Computed values

Task: estimate the DFT-HSE06 result for USbTe (space group I4/mmm).
Answer: theoretical energy gap 0.0 eV
When USbTe (P4/nmm) is measured, the band gap is 0 eV (a metal, no gap).

Task: estimate the DFT-HSE06 result for tetragonal Pb₂SnSiAs₄ (space group #82) (lattice fixed to that of Cd₂SnSiAs₄).
Answer: theoretical energy gap 0.0 eV

Q: What does DFT-r2SCAN give for monoclinic Cu₂PtO₄ (space group #12)?
A: The theoretical energy gap is 0.0 eV.

Task: estimate the DFT-HSE06 result for monoclinic YTa(AsO₄)₂(SeO₄) (space group #9).
Answer: theoretical energy gap 4.9 eV

Q: What does DFT-HSE06 give for CrReNi8 (space group P4/m)?
A: The theoretical energy gap is 0.0 eV.

Task: estimate the DFT-HSE06 result for monoclinic C₄H₇NO₆ (space group #14).
Answer: theoretical energy gap 5.1 eV

Task: estimate the DFT-HSE06 result for YBi22MoAs8Te24 (space group Cm).
Answer: theoretical energy gap 0.4 eV

Task: estimate the DFT-r2SCAN result for tetragonal CaMg₃In₄ (space group #123).
Answer: theoretical energy gap 0.0 eV

Q: What does r2SCAN+SOC give for trigonal Rh₂Al₂Sn (space group #164)?
A: The theoretical energy gap is 0.0 eV.

Task: estimate the DFT-HSE06 result for orthorhombic Cs₂MnV₂O₆Cl₂ (space group #35).
Answer: theoretical energy gap 3.2 eV

Q: What does vdW-DF3-opt1 give for Ag2SiO3 (space group P212121)?
A: The theoretical energy gap is 0.7 eV.

Task: estimate the DFT-HSE06 result for cubic Cs₂ZnMnF₆ (space group #225).
Answer: theoretical energy gap 5.3 eV

Q: What does DFT-HSE06 give for K6HBr3Cl2 (space group C2/m)?
A: The theoretical energy gap is 5.0 eV.

Q: What does DFT-HSE06 give for monoclinic CrV₂O₅ (space group #9)?
A: The theoretical energy gap is 1.8 eV.

Task: estimate the MS0 result for SnSi2Ge3 (space group P3m1) (-0.5% biaxial strain in the (0001) plane).
Answer: theoretical energy gap 0.0 eV

Q: What does r2SCAN+rVV10 give for AgGaGeSe4 (space group I-4)?
A: The theoretical energy gap is 1.6 eV.
Experimentally, Ag0.5Ga0.5Ge0.5Se2 (alloy, I-42d) has a band gap of 2.01 eV (UV-Vis diffuse reflectance).

Task: estimate the DFT-HSE06 result for monoclinic Na₂PmHoS₄ (space group #10) (remark: 4f levels left out).
Answer: theoretical energy gap 3.1 eV

Q: What does DFT-HSE06 give for tetragonal CoGe₃ (space group #142)?
A: The theoretical energy gap is 0.0 eV.

Task: estimate the DFT-HSE06 result for rhombohedral SrMgTe₂ (space group #166).
Answer: theoretical energy gap 2.5 eV

Task: estimate the DFT-r2SCAN result for monoclinic Bi₂InS₄Cl (space group #12).
Answer: theoretical energy gap 2.0 eV

Task: estimate the DFT-HSE06 result for monoclinic Na₂ThPuN₄ (space group #10).
Answer: theoretical energy gap 1.4 eV

Q: What does r2SCAN+rVV10 give for monoclinic Ti₄CTe₅ (space group #12)?
A: The theoretical energy gap is 0.0 eV.

Task: estimate the DFT-HSE06 result for CaAlSbS (space group R3m).
Answer: theoretical energy gap 2.1 eV

Task: estimate the DFT-r2SCAN result for monoclinic Li₂B₁₂H₁₂ (space group #14).
Answer: theoretical energy gap 6.1 eV